According to DFT (r2SCAN), PdCu₃ (R3̄m, rhombohedral) has an E_f of -0.01 eV/atom.
At the HSE12s level, a substitutional indium impurity at the aluminum site (InAl) in manganese aluminum (Pm3̄m, cubic) (1-in-16 replacement) shows a DOS near E_F (about ±0.4 eV) of 0.290 states/eV per atom, a DOS spin polarization near E_F of -45.79 %, a total magnetic moment per cell of 56.76 μB and a maximum local spin moment of 3.780 μB.
At the r²SCAN+U level, MnTa₃P₆O₂₄ (P1, triclinic) shows an elastic stiffness C24 of 3.4 GPa, an elastic stiffness C25 of 2.6 GPa, an elastic stiffness C26 of 11.8 GPa, an elastic stiffness C34 of 0.5 GPa, an elastic stiffness C35 of -0.1 GPa and an elastic stiffness C36 of 0.6 GPa.
At the r²SCAN+rVV10 level, InPd₃Sr₂Sb₄ (P4̄m2, tetragonal) shows a DOS(E_F) of 0.35 per eV per atom.
According to PBEsol+DMFT at 600 K with U = 14 eV and a fixed double counting, paramagnetic, infinite-layer CuCaO₂ (u: 14.0, double counting: fixed, bands: pbesol, kelvin: 600) has an E_g (DMFT, paramagnetic) of 0.0 eV, a DMFT quasiparticle mass enhancement m*/m_b of 3.69, a Sommerfeld coefficient γ per formula unit from DMFT of 7.0 mJ/(mol K²), a largest dynamically screened local magnetic moment along a single axis in the paramagnetic phase (DMFT) of 0.39 μB and a maximum root-mean-square z component of the instantaneous local moment in DMFT of 0.83 μB. Measurements on CuCaO2 (P4/mmm) find a band gap of 1.5 eV.
According to r²SCAN+rVV10, Bi₅AgTe₂ (R3m, rhombohedral) has an E_f of -0.07 eV/atom.
According to r²SCAN+rVV10, PdO₂Cl₂ (P1̄, triclinic) has an energy above the convex hull of 50 meV/atom, a cohesive energy of 2.98 eV/atom and a ρ of 3.40 g cm⁻³.
According to DFT (r2SCAN), Zn₃CdTe₄ (Pm, monoclinic) has a lowest ω_opt(Γ) (< 0 if imaginary) of 33.10 cm-1, a direction-averaged optical dielectric constant of 7.610 and a n_avg (long-wavelength limit, mean over directions) of 2.759.
According to DFT (r2SCAN), Pd₂EuSb₂ (P4/nmm, tetragonal) has an EFG tensor eigenvalue V_zz for Eu of 2.48 ×10²¹ V/m², a quadrupole asymmetry parameter for europium of 0.09, a magnitude of the Eu quadrupole coupling constant of 54.2 MHz and a highest Eu NQR frequency of 16.2 MHz.
According to DFT (r2SCAN), Ag₄GeO₅ (I4, tetragonal) has an in-plane (ab) hole effective mass of 1.1 m₀ and a m_h* along c of 2.8 m₀.
According to DFT (r2SCAN), MnMoB₂ (Pmmn, orthorhombic) (non-spin-polarized) has an atomic volume of 9.2 Å³ per atom.
According to r²SCAN+U+rVV10, CoBO₃ (R3̄c, rhombohedral) has a bulk modulus K of 248 GPa.
At the DFT (r2SCAN) level, the Co₅Fe₂Si (100) surface (Pbam, orthorhombic) (7.2 Å thick film) shows a workfunction of 4.29 eV.
According to DFT (r2SCAN), monoclinic zinc diarsenide has a computed smallest direct gap of 0.52 eV. Measurements on it find a band gap of 1.05 eV (monoclinic, exciton optical spectroscopy).
According to r²SCAN+rVV10, SrKI₂Br (Cmcm, orthorhombic) has an atomic volume of 39.7 Å³ per atom.
At the DFT (r2SCAN) level, Sn₂Co₂Sc₂C (C2/m, monoclinic) shows a Sc-3d N(E_F) per eV per Sc atom of 0.64, a Co-3d N(E_F) per eV per Co atom of 0.98, a Sn-5s N(E_F) per eV per Sn atom of 0.029, a Sn-5p N(E_F) per eV per Sn atom of 0.28 and a C-2p N(E_F) per eV per C atom of 0.26.